Calculated properties

When Sn3Ga3Nb10 (space group Fmm2) is calculated with r2SCAN, the unscreened plasma energy of free electrons is 2.87 eV, the least unscreened plasma energy over polarisations is 2.30 eV, the lowest plasmon is 19.08 eV, the sunlight absorbed by an opaque piece is 43 %, the daylight through a 10 nm film is 21 % and the width of hyperbolic range is 0.00 eV. We ran r2SCAN shifted to the HSE06 gap on Na4OBr2 (space group I4/mmm) and found that its onset of direct absorption at 1 per μm is 3.51 eV, its calculated onset above band gap is 0.05 eV, its onset of direct absorption at 10 per μm is 5.67 eV, its direct absorption at 589 nm is 0.00 per μm and its efficiency of an ideal solar cell 0.5 μm thick by direct absorption is 1.2 %. When electrons in C2H8Li2N10O3 (space group P-1) is calculated with HSE06 with spin–orbit coupling (remark: The electrons are so heavy that they may hop rather than move in bands, which the calculation assumes), the Seebeck coefficient at 300 K (doping 1e+18 per cm³) is -678 μV/K, the Seebeck coefficient at 300 K (doping 1e+19 per cm³) is -479 μV/K, the Seebeck coefficient at 300 K (doping 1e+20 per cm³) is -281 μV/K and the Seebeck coefficient at 300 K (doping 1e+21 per cm³) is -81 μV/K. We ran r2SCAN on PtMo3Ti4 (space group Pmmm) and found that its states at the Fermi level is 1.02 per eV per atom. We ran r2SCAN on Au4Sr4As3P (space group Imm2) (under biaxial strain of -1% in the (001) plane) and found that its calculated band gap is 0.43 eV. When La4B2CI5 (space group C2/m) is calculated with r2SCAN+rVV10, the band centre from the Fermi level (filled shells, I 5p) is -4.39 eV. When RhLa3 (space group Pnma) is calculated with r2SCAN, the field gradient Vzz (Rh) is 11.7 ×10²¹ V/m² and the field gradient's asymmetry (Rh) is 0.05. When thorium nitride bromide (space group P4/nmm) is calculated with PBEsol, the lattice constant a is 4.066 Å, the lattice constant c is 7.474 Å, the density is 8.763 g/cm³ and the mean distance to the nearest neighbour is 2.653 Å. In experiments on it, a = 4.11, c = 7.468 Å (PbFCl type). We ran r2SCAN+rVV10 on barium tetrachloroaluminate (space group P2/c) and found that its mean Bader basin volume (Ba) is 26.4 Å³, its mean Bader basin volume (Al) is 4.5 Å³ and its mean Bader basin volume (Cl) is 34.7 Å³. We ran r2SCAN on Ni2GeSe4 (space group Pnma) and found that its distance to the next valence band of its spin is 0.02 eV. When AgNi4Ir (space group P3m1) is calculated with HSE06, the net magnetic moment is 0.74 μB/atom. When Ru2K3RbO8 (space group P-3m1) is calculated with r2SCAN, the distance to the next valence band of its spin is 0.00 eV. We ran r2SCAN on Sc4SiS2 (space group Cmc21) and found that its bulk modulus is 90 GPa. We ran r2SCAN on GaAuCa2 (space group P21/m) and found that its interband ε2 (3 eV) is 4.0 and its interband ε2 (5 eV) is 4.9. We ran r2SCAN+rVV10 on C10H18O4 (space group P-1) and found that its mean Bader charge (C) is 0.42 e, its mean Bader charge (H) is 0.03 e and its mean Bader charge (O) is -1.20 e. When chalcopyrite CaGeN2 is calculated with an estimate of Ce³⁺'s light (PBEsol ΔSCF and a learned potential's force constants, scaled to measurement), the estimated energy of Ce³⁺'s 5d-4f emission is 2.63 eV.